1. monoclinic PuPa$_2$K$_2$Se$_6$ in C2/m, #12: r2SCAN+rVV10 volume 32.4 Å3/atom
2. orthorhombic AlZn$_2$Pt in Pmmn, #59: PET-OMAD-S (machine-learned potential) volume 14.1 Å3/atom
3. trigonal SnAl$_2$SrSi in P3m1, #156: DFT (r2SCAN) volume 25.3 Å3/atom
4. cubic InFeNb$_6$ in Pm$\bar{3}$, #200: DFT (r2SCAN) volume 17.7 Å3/atom
5. trigonal KSi in P3m1, #156: rev-vdW-DF2 volume 33.5 Å3/atom [lab value: KSi (P-43n): volume = 31.40 Å³/atom (293 K, diffraction)]
6. hexagonal In$_9$Ni$_2$Na in P6/mmm, #191: r2SCAN+rVV10 volume 23.0 Å3/atom
7. cubic GaZnNiRu in F$\bar{4}$3m, #216: PET-OMat-S (machine-learned potential) volume 13.1 Å3/atom
8. tetragonal Zn$_2$AuLa$_3$ in P4/mmm, #123: DFT (r2SCAN) volume 26.6 Å3/atom
9. tetragonal Au$_2$Ba$_5$O$_8$ in I4/mmm, #139, nonmagnetic calculation: DFT (r2SCAN) volume 17.6 Å3/atom
10. orthorhombic PtPd$_4$Mg in Cmmm, #65: DFT (r2SCAN) volume 15.1 Å3/atom
11. orthorhombic Ga$_4$AgSc in Immm, #71: DFT (r2SCAN) volume 17.5 Å3/atom
12. Fe6InSi in P4/mmm: DFT (r2SCAN) (remark: doubtful: it relaxed to a cell whose proportions differ from the given one's by over 8%) volume 12.7 Å3/atom
13. monoclinic WHfO$_5$ in Pm, #6, (001) plane strained biaxially by -1%: DFT (PBEsol) volume 12.6 Å3/atom
14. tetragonal NiCuCs$_2$Cl$_6$ in I4/mmm, #139: r2SCAN+U+rVV10 volume 24.7 Å3/atom
15. AmP in Fm-3m: DFT (r2SCAN) volume 24.1 Å3/atom [lab value: volume = 23.29 Å³/atom (diffraction)]
16. monoclinic ZnAg$_2$SiO$_4$ in Pc, #7, (001) plane strained biaxially by -3%: DFT (PBEsol) volume 12.5 Å3/atom [lab value: unstrained ZnAg2SiO4 (Pc): volume = 12.98 Å³/atom (diffraction)]